Simulation summary

When monoclinic Ba$_2$NiRuTe$_6$ in P2/m is calculated with DFT-r2SCAN, the volume is 32.5 Å³/atom.

When B2 CoAl is calculated with MS2, the volume is 11.2 Å³/atom.

When monoclinic Mg(IO$_3$)$_2$ in P2$_1$ (T/K = 600) is calculated with DFT-r2SCAN, the frequency below which heat is carried (50%) is 43 cm-1 and the frequency below which heat is carried (90%) is 120 cm-1.

When rhombohedral Ca$_2$Rh$_3$Au in R-3m is calculated with DFT-r2SCAN, the field gradient Vzz (Ca) is -0.31 ×10²¹ V/m², the field gradient's asymmetry (Ca) is 0.00, the quadrupole coupling size (Ca) is 0.308 MHz, the highest NQR line (Ca) is 0.066 MHz and the field gradient Vzz (Rh) is -3.89 ×10²¹ V/m².

We ran r2SCAN+rVV10 on the hexagonal In$_2$TeSe(0001) surface in P-6m2 (Te termination above In and, on the other side, Se termination above In) and found that its mean surface energy is 0.13 J/m², its cleavage energy is 15.8 meV/Å² and its mean tensile surface stress averaged over directions is 0.1 N/m.

We ran DFT-r2SCAN on hexagonal SrNi$_3$Ge$_2$ in P6$_3$/mmc and found that its electrons per atom (filled shells, Ni 3d) is 8.9, its band centre from the Fermi level (filled shells, Ni 3d) is -1.93 eV, its electrons per atom (filled shells, Ge 4s) is 1.6, its band centre from the Fermi level (filled shells, Ge 4s) is -9.07 eV, its electrons per atom (filled shells, Ge 4p) is 3.4 and its band centre from the Fermi level (filled shells, Ge 4p) is -3.33 eV.

We ran r2SCAN+rVV10 with HSE06 band edges on Al on Hf's site in HfI4 in C2/c (in the growth that favours it most) and found that its formation energy with Fermi level in mid gap is 1.89 eV.

When orthorhombic CsK$_2$PbCl$_5$ in Immm is calculated with r2SCAN+SOC, the valence spin splitting is 0.00 meV, the valence spin splitting coefficient α is 0.00 eV Å, the conduction spin splitting is 0.00 meV and the conduction spin splitting coefficient α is 0.00 eV Å.

When monoclinic Ag$_2$HgGaF$_6$ in C2/m is calculated with PET-MAD-S 1.6 (machine-learned potential), the lowest optical phonon at the zone centre (negative if imaginary) is 29.12 cm⁻¹.

We ran r2SCAN+U on trigonal LaCrSnO$_6$ in P-31c and found that its sizes of spin moments (with spin-orbit coupling, Cr) is 1.04 μB and its net spin moment (with spin-orbit coupling) is 1.00 μB per formula unit.

We ran r2SCAN+rVV10 on monoclinic Ba$_6$Bi$_2$AsS in P2$_1$/c and found that its volume is 42.7 Å³/atom.

We ran rVV10 on tetragonal Tl$_4$PbTe$_3$ in I4/mcm and found that its calculated least direct gap is 0.16 eV. When it is measured, the band gap is 0.19 eV (tetragonal, single crystal, ellipsometry / UV-vis diffuse reflectance).

When tetragonal CaLaRu$_2$Si$_2$ in P4mm is calculated with DFT-r2SCAN, the volume is 20.8 Å³/atom.

When ScPaCl6 in C2/m is calculated with r2SCAN+rVV10, the electron mass (at 2° from [101]) is 0.30 m_e and the electron mass (at 2° from [10−1]) is 9.6 m_e.

We ran r2SCAN+U on hexagonal Ba$_2$FeNbO$_6$ in P6$_3$/mmc and found that its mean electron effective mass is 1.80 m_e.

We ran DFT-HSE06 on alpha-TeO$_2$ (using the r²SCAN-relaxed structure) and found that its calculated band gap is 4.16 eV. When it is measured, the optical gap is 3.69 eV (from a Tauc plot for an indirect gap, at room temperature, by diffuse reflectance, on a powder).

When orthorhombic Zr$_2$S$_3$Se in Fmm2 (under 4 GPa) is calculated with rVV10, the longest distance from Se to its first shell of neighbours is 2.391 Å and the change in volume is -3.896 %.

When orthorhombic CuAlSnS$_4$ in Imma is calculated with DFT-r2SCAN, the electrons per atom (filled shells, S 3p) is 4.7 and the band centre from the valence band top (filled shells, S 3p) is -3.34 eV.

When Na2LiFe3O6 in C2/m is calculated with DFT-r2SCAN, the volume is 10.1 Å³/atom.

We ran DFT-r2SCAN on trigonal LaGaSi$_2$ in P-3m1 and found that its mean Bader basin volume (La) is 22.9 Å³, its mean Bader basin volume (Ga) is 18.1 Å³ and its mean Bader basin volume (Si) is 22.8 Å³.

When rhabdophane-type SmPO$_4$ in P6$_4$22 is calculated with DFT-r2SCAN (remark: signs depend on the cell's orientation), the piezoelectric stress coefficient (e14) is 0.04 C/m².

We ran r2SCAN+SOC on monoclinic Ni$_2$Rh$_4$Pt$_3$ in C2/m and found that its magnetic hardness parameter is 2.17, its bound on the energy product is 57 kJ/m³ and its spin magnetisation is 0.54 T.

We ran DFT-HSE06 on triclinic Tl$_2$PbVCl$_6$ in P-1 and found that its sizes of the largest moments within atomic spheres (V) is 2.49 μB.

When Cd2Mn3O8 in C2/m is calculated with DFT-r2SCAN, the calculated band gap is 1.88 eV.